Computed values

At the r²SCAN+D3(BJ) level, ordered Zn0.25Cd0.75Te0.75Se0.25 in R3m, #160 shows a volume per atom of 31.1 Å³/atom.
At the SG4 level, Mo2BSn in P63/mmc shows a volume per atom of 14.7 Å³/atom.
At the r2SCAN level, Zr4Hf4Sc in I4/mmm, #139 shows a volume per atom of 23.0 Å³/atom.
According to r2SCAN, LaCa2S3 in Immm, #71 has a volume per atom of 23.9 Å³/atom.
At the rev-vdW-DF2 level, Mg5Si in P-62m, #189 shows a volume per atom of 21.7 Å³/atom.
At the optB88-vdW level, Ti2HfSb in P4/mmm shows a volume per atom of 19.5 Å³/atom.
As measured, Gd2S3 (Pnma) has a volume of 22.06 Å³/atom (293 K, diffraction). At the r2SCAN level, Gd2S3 in Pnma shows a volume per atom of 22.2 Å³/atom.
At the LDA level, Zn2SnPbSb4 in I-4 (at 3 GPa) shows a volume per atom of 29.8 Å³/atom.
According to r2SCAN, SnIn2SrO6 in R3, #146 has a volume per atom of 13.6 Å³/atom.
At the r2SCAN level, ordered AcFeGe0.5Si1.5 in Amm2, #38 shows a volume per atom of 20.7 Å³/atom.
According to PBEsol, ZnIrLa in P-6m2, #187 has a volume per atom of 21.2 Å³/atom.
At the WC level, Mg5CaSe6 in C2/m, #12 ((100) plane strained biaxially by +0.8%) shows a volume per atom of 21.7 Å³/atom.
At the r2SCAN level, Zr4FeS8 in C2/m, #12 shows a volume per atom of 20.8 Å³/atom.
At the LDA level, Hf2C in R-3m, #166 shows a volume per atom of 15.6 Å³/atom.
According to PET-OMAD-S (machine-learned potential), PdHf5 in Cmmm, #65 (+1% uniaxial strain parallel to [100]) has a volume per atom of 20.3 Å³/atom.
According to r2SCAN, Sn3ZnAg12 in P4/mmm, #123 has a volume per atom of 18.3 Å³/atom.
At the r2SCAN level, RuLa4Ca in P2_1/m, #11 shows a volume per atom of 35.7 Å³/atom.
According to r²SCAN+rVV10, Sc4Sb3S in Cmmm, #65 has a volume per atom of 23.2 Å³/atom.
According to HSE06, Mg2GeSe4 in Fd-3m, #227 has a volume per atom of 22.8 Å³/atom.
In the lab, MgGeO3 (C2/c) shows a volume of 10.88 Å³/atom (293 K, diffraction). According to r2SCAN, MgGeO3 in R-3c has a volume per atom of 10.9 Å³/atom.
According to r2SCAN, InPt2Y in P2_1/m, #11 has a volume per atom of 20.2 Å³/atom.
Experimentally, unstrained NbS (P-6m2) has a volume of 15.55 Å³/atom (diffraction). According to PBEsol, NbS in P-6m2 (+0.75% biaxial strain in the (0001) plane) has a volume per atom of 15.3 Å³/atom.
At the r²SCAN+rVV10 level, Sr3CaPa2P6 in C2/m shows a volume per atom of 25.9 Å³/atom.
According to r2SCAN, Zn2FeMn in Cmmm, #65 has a volume per atom of 13.1 Å³/atom.
According to r2SCAN, Ga3ZnIr4La2 in P-4m2, #115 has a volume per atom of 18.8 Å³/atom.
According to MACE-MPA-0 (machine-learned potential), ScZn3GaS6 in R3m has a volume per atom of 20.9 Å³/atom.
According to MS-B86bl, CoNi2Ge in P4/mmm has a volume per atom of 11.0 Å³/atom.
At the r²SCAN+rVV10 level, MgCu2SiTeSe3 in Cm, #8 shows a volume per atom of 23.0 Å³/atom.
At the r²SCAN+rVV10 level, C13H16O4S2 in P2_1, #4 shows a volume per atom of 9.6 Å³/atom.
According to r2SCAN, AuAgK2S2 in Pmmn, #59 has a volume per atom of 25.1 Å³/atom.
At the r2SCAN level, TiPdPb in F-43m shows a volume per atom of 20.5 Å³/atom.
In experiments on Ce3(BO3)2Cl3 (P63/m), the volume is 15.21 Å³/atom (diffraction). At the r²SCAN+U level, Ce3(BO3)2Cl3 in P63/m shows a volume per atom of 15.4 Å³/atom.